DFT results

formula; space group; case; method; volume per atom [Å3/atom]; experimental value
rock-salt barium telluride; -; under uniaxial strain of +0.75% in the [110] direction; DFT (PBEsol); 42; unstrained BaTe (Fm-3m): volume = 42.62 Å³/atom (diffraction)
PbHfO₃ (lead hafnate); P4/mbm; -; hybrid DFT (HSE06); 14; PbHfO3 (Pbam): volume = 14.12 Å³/atom (diffraction)
antifluorite rubidium sulfide; -; under uniaxial strain of +1.5% in the [001] direction; DFT (PBEsol); 37; unstrained Rb2S (Fm-3m): volume = 37.31 Å³/atom (diffraction)
Nb₂Co₂GaSb; P4̄m2; -; DFT (r2SCAN); 16; -
RbNdTe₂; R3̄m; -; DFT (PBE); 40; volume = 38.70 Å³/atom (diffraction)
InAlSe₂; I4/mcm; -; r²SCAN+rVV10; 25; -
Bi₂BrCl; Cm; -; optB86b-vdW; 33; -
3R-TaS2; R3m; -; rev-vdW-DF2; 19; TaS2 (Fmm2): volume = 35.06 Å³/atom (diffraction)